Simulation summary

Au3TaSe4 (P-43m) by HSE06 -> calculated VBM–CBM gap 1.17 eV
Se in place of Ge or Si at the interface of Ge on Si0.25Ge0.75(001), 1.59×10¹⁴ per cm² by r²SCAN (remark: the alloy is an ordered stand-in) -> dopant energy on the Ge sublattice deep inside Si0.25Ge0.75, relative to the primary interface site 0.06 eV, dopant energy on the Si sublattice deep inside Si0.25Ge0.75, relative to the primary interface site 0.13 eV, energy change on moving the dopant from the main interface site to the Si site in the sixth atomic layer on the Si0.25Ge0.75 side 0.13 eV, ΔE vs. main interface site (Ge site, 3rd atomic layer of Si0.25Ge0.75) 0.01 eV, ΔE (substituting for Ge in Si0.25Ge0.75 atomic layer 2, relative to the main interface site) 0.00 eV, energy of the Ge-site substitutional defect in the first atomic layer on the Si0.25Ge0.75 side, relative to the primary interface site 0.09 eV
LaYSi2O7 (C2/c, No. 15), C2 ordering, 33% unlike pairs by PBEsol (remark: doubtful) -> harmonic average of the effective mass of holes over crystal directions 2.014 m₀
Ag3PdAuSn (P1) by PET-OMat-S (machine-learned potential) -> volume per atom 18.1 Å³/atom
ThBe13 (Fm-3c) by r²SCAN -> lightness (L*) 75, CIELAB red-green coordinate a* -1, CIE b* 0.00, CIELAB chroma 1
Zr3Ga (P63/mmc, No. 194) by LDA -> ΔHf -0.36 eV atom⁻¹
LaCu3O6 (P21/c) by r²SCAN -> D_calc 5.85 g cm⁻³, energy above the convex hull of competing phases 19 meV/atom, cohesive energy 4.70 eV atom⁻¹
CuPtSnS4 (Imma) by r²SCAN -> imaginary dielectric function ε2 (interband only) at 3 eV 7.0, imaginary dielectric function ε2 (interband only) at 5 eV 9.1
InGa5Bi6 (P3m1, No. 156), -2% (0001) biaxial strain by PBEsol -> min. optical phonon freq. at Γ (imag. as negative) 17.62 1/cm
Cu3GeO4 (Pmn21) by r²SCAN -> phonon band centre 300 1/cm, ΘD from the first moment of the phonon DOS 575 K, largest phonon DOS gap 132 1/cm, vibrational energy at 0 K 55.8 meV/atom, specific isochoric heat capacity cv at T = 298 K 0.495 kJ/(kg K)
NaBaY(BO3)2 (R-3, No. 148) by r2SCAN+SOC -> spin splitting of the valence band 0.00 meV, valence-band spin-splitting coefficient α 0.00 eV Å, spin splitting of the conduction band 0.00 meV, spin-splitting strength α in the conduction band 0.00 eV Å
Mn2Hf3S8 (C2/m), at 300 K by r²SCAN -> phonon thermal conductivity (κph) 3.5 W m-1 K-1, isotopically pure lattice thermal conductivity 3.5 W m-1 K-1, polycrystalline lattice thermal conductivity (100 nm grain size) 2.0 W m-1 K-1, phononic thermal diffusivity 2.0 mm²/s, constant-volume volumetric heat capacity ρc_v 1.76 MJ/(m³ K), heat-capacity-weighted mean anharmonic linewidth relative to frequency (%) 2.9
ZnIn2SeS3 (P2/m, No. 10) by r2SCAN+rVV10 -> elastic tensor component C44 12.7 GPa, elastic tensor component C55 13.6 GPa, elastic tensor component C66 29.2 GPa, elastic tensor component C15 3.2 GPa, elastic tensor component C25 -3.0 GPa, elastic tensor component C35 0.3 GPa
SrCaMgSbAs (Cmc21, No. 36), La dopant on a Ca site (La_Ca) by r2SCAN+rVV10 with HSE06 band edges -> (1+/0) level relative to the valence band maximum 1.54 eV, (1+/0) level's depth below the conduction band minimum 0.02 eV
SiO2 (C2, No. 5), -2.4% (010) biaxial strain by r²SCAN -> volume per atom 14.4 Å³/atom [lab value: unstrained SiO2 (P3221): volume 12.58 Å³/atom (298 K, diffraction)]
Co65Fe15B13Ta7 metallic glass by r²SCAN (remark: a learned potential made the glass) -> material density 9.351 g cm⁻³, mean coordination number 12.455, average bond length 2.487 angstrom, per-atom formation energy 0.026 eV atom⁻¹
Sr2MgCu3Sn4 (P-4m2, No. 115) by r²SCAN -> elastic shear modulus 29.0 GPa, E-modulus 74.7 GPa, Poisson ratio 0.29, D_calc 6.16 g cm⁻³, bulk modulus (K) 58.7 GPa, A^U 0.23
Cs3TlCe2S6 (C2/m, No. 12) by r2SCAN+rVV10 -> hole mass along the b-axis 1.2 m₀, hole effective mass at 8° from the c* axis 1.3 m₀, hole effective mass at 8° from the a axis 8.5 m₀
Sc2HfRh4Zn (R-3m, No. 166) by r²SCAN (remark: metallic, and in good metals electrons carry most of the heat) -> ratio of bulk modulus to shear modulus 2.52, longitudinal sound velocity vL 5.15 km/s, S-wave velocity VS 2.63 km/s, vm 2.94 km/s, θD 349 K, κph,min 0.92 W m-1 K-1
Ag3CuAl3 (I4mm, No. 107), Pb dopant on an Ag site (Pb_Ag) (next to 4 Ag, 5 Al and 4 Cu), on 1 of 15 sublattice sites by MS-PBEl -> mean density of states in a window of roughly ±0.4 eV centred on EF 0.333 states/eV per atom
FeRh4Si2 (R-3m, No. 166), (10-11) surface plane, outermost layer Rh, subsurface Si, Rh and Fe by r²SCAN -> surface relaxation Δz of the outer Rh atoms (relative to the slab center, outward positive) -0.06 angstrom
AuPd (Pmmn), on the lattice of AuCu by r²SCAN -> mean density of states in a window of roughly ±0.2 eV centred on EF 0.690 states/eV per atom, average vF 4.345 10⁵ m/s, direction-averaged ωp 6.614 eV, mean ρ0 × λ over crystal directions 8.757 10⁻¹⁶ Ω m²
ScMg2 (P6/mmm, No. 191) by r²SCAN -> Sc-site Vzz -2.76 ×10²¹ V/m², ηQ(Sc) 0.00, Sc quadrupolar coupling constant CQ (absolute value) 14.7 MHz, Sc NQR frequency ν_NQR (highest line) 3.15 MHz, Mg-site Vzz 1.22 ×10²¹ V/m², ηQ(Mg) 0.00
Ra2Cu3O4Cl2 (I4/mmm, No. 139) by HSE06 -> calculated Eg^dir 2.99 eV